Calculated properties

Crystal	Symmetry	System	Method	Mean atomic volume [Å3/atom]	observed
RbNpGeO5	C2/c	-	DFT-r2SCAN	16.3	-
orthorhombic Ru3Ni	Pmm2	-1.5% (001) biaxial strain	DFT-r2SCAN	12.7	-
monoclinic Ba3Mg7Ge4	C2/m	-	DFT-r2SCAN	26.1	-
rhombohedral ordered Mg0.5Zn0.5O	R3m	+3.6% (10-10) biaxial strain	MACE-MPA-0+D3(BJ) (machine-learned potential)	12.4	-
KB3S5	P1	-1.2% uniaxial strain along [010]	DFT-r2SCAN	20.8	-
cubic MgHf3P4	Pm-3m	-	SCAN	17.8	-
FrMgCoF6	Imma	-	r2SCAN+U	15.3	-
tetragonal SrCo2Al9	I4_1/amd	-	DFT-r2SCAN	16.1	-
monoclinic Au6GaAl2	C2/c	-	DFT-r2SCAN	17.5	-
tetragonal FePt4	I4/m	-	DFT-r2SCAN	14.8	-
Au2SbSe	R-3m	-	DFT-PBEsol	21.2	-
tetragonal NaNdO2	I4_1/amd	-	DFT-r2SCAN	15.4	-
triclinic C14H12Cl6Si2	P-1	at a pressure of 1 GPa	HSE06+D3	12.6	C14H12Cl6Si2 (P-1) at ambient pressure: volume = 13.78 Å³/atom (293 K, diffraction)
LiGaS2	I-42d	-	DFT-r2SCAN	20.2	LiGaS2 (Pna21): volume = 19.90 Å³/atom (diffraction)
tetragonal BeHgSi2P4	I-4	-	DFT-HSE06	18.7	-
PbSb2O6-type calcium metaantimonate	-	-	DFT-r2SCAN	13.4	volume = 13.27 Å³/atom (294 K, diffraction)